When Tl₃ScSe₃ (P2₁/m, #11) is calculated with r2SCAN+rVV10, the calculated min. direct gap is 1.45 eV and the calculated E_gap with SO coupling is 0.51 eV. When tetragonal lead titanate (P4mm, #99) is calculated with r2SCANh, the calculated min. direct gap is 4.00 eV. Experimentally, Ba0.5Sr0.5TiO3 (alloy, Pm-3m) has an optical gap of 3.2 eV (film, spin-coated at 8000 rpm on Si(100), annealed 850 C, reflectance Tauc plot). Experimentally, BaSrTi2O6 (alloy, Pm-3m) has a smallest direct gap of 3.96 eV (film, optical transmittance). When BST50 (BaSrTi₂O₆) (P4mm, #99) is calculated with r2SCANh, the calculated min. direct gap is 3.59 eV, the calculated E_gap with SO coupling is 3.11 eV, the ρ is 5.60 g/cm^3 and the energy above the convex hull of competing phases is 3 meV per atom. We ran HSE06+D3 on stibioclaudetite (SbAsO₃) and found that its calculated min. direct gap is 4.56 eV, its calculated E_gap with SO coupling is 4.43 eV, its ρ is 5.24 g/cm^3 and its energy above the convex hull of competing phases is -13 meV per atom. When Ag2MgGeTe4 (I-42m) is calculated with HSE, the calculated min. direct gap is 0.78 eV and the calculated E_gap with SO coupling is 0.54 eV. We ran r²SCAN on Ac₃Re₂O₁₀ (C2/m, #12) and found that its calculated min. direct gap is 0.62 eV and its calculated E_gap with SO coupling is 0.43 eV. We ran HSE on CsKRuF₆ (Cm, #8) and found that its calculated min. direct gap is 2.57 eV. When Al₂VO₄ (Imma, #74) is calculated with HSE, the calculated min. direct gap is 2.81 eV. When C₈H₆F₃IO₆S (P1̄, #2) is calculated with r2SCAN+rVV10, the calculated min. direct gap is 3.53 eV and the calculated E_gap with SO coupling is 3.52 eV. We ran HSE on Na2LaTcN4 (Pmn21) and found that its calculated min. direct gap is 3.09 eV and its calculated E_gap with SO coupling is 3.03 eV. We ran HSE on NaMoSbO5 (P21/c) and found that its calculated min. direct gap is 4.50 eV, its calculated E_gap with SO coupling is 4.36 eV and its calculated smallest same-k valence-to-conduction gap with SOC is 4.49 eV. When BaSrMgP₂ (Cmc2₁, #36) is calculated with r2SCAN+rVV10, the calculated min. direct gap is 1.49 eV. When Ga4SeS3 (P63/mmc) is calculated with HSE, the calculated min. direct gap is 2.45 eV and the calculated E_gap with SO coupling is 2.45 eV. When Li₄Ge₉O₂₀ (C2, #5) is calculated with r²SCAN, the calculated min. direct gap is 3.92 eV. When C₁₂H₈N₂O₄Se (C2/c, #15) is calculated with r2SCAN+rVV10, the calculated min. direct gap is 1.73 eV. When Sr₂Y₂Se₅ (C2/m, #12) (no spin) is calculated with r²SCAN, the calculated min. direct gap is 2.33 eV. We ran HSE on CaCoTeO6 (Cc) and found that its calculated min. direct gap is 2.93 eV and its calculated E_gap with SO coupling is 2.92 eV. We ran r²SCAN on In₂HfO₅ (P2₁/c, #14) and found that its calculated min. direct gap is 1.98 eV. We ran HSE on CsRbAl₂As₂O₇ (Imm2, #44) and found that its calculated min. direct gap is 5.05 eV and its calculated E_gap with SO coupling is 4.92 eV. When CoC₄O₄·4H₂O (C2/c, #15) is calculated with HSE, the calculated min. direct gap is 3.41 eV. As measured, BeP2 (phase not stated) has a density of 2.49 g/cm³. We ran HSE on beryllium diphosphide (BeP₂) (P4₁2₁2, #92) and found that its calculated min. direct gap is 2.18 eV, its ρ is 2.41 g/cm^3 and its energy above the convex hull of competing phases is 18 meV per atom. We ran HSE on Na3FeO3 (Cc) and found that its calculated min. direct gap is 3.74 eV. We ran HSE on FePtBr6 (C2/c) and found that its calculated min. direct gap is 2.01 eV and its calculated E_gap with SO coupling is 2.02 eV. We ran HSE on Li₂VI₄ (Cmmm, #65) and found that its calculated min. direct gap is 3.92 eV and its calculated E_gap with SO coupling is 3.79 eV.